Computed values

formula; measured; method; remark; highest zone-center phonon frequency [cm⁻¹]
alpha-ThSi2-type CaSi2; CaSi2 (layered Zintl phase, R-3m): highest zone-centre phonon 415 cm⁻¹ (powder, Raman spectroscopy); PET-OMAD-S (machine-learned potential); without LO-TO splitting; 478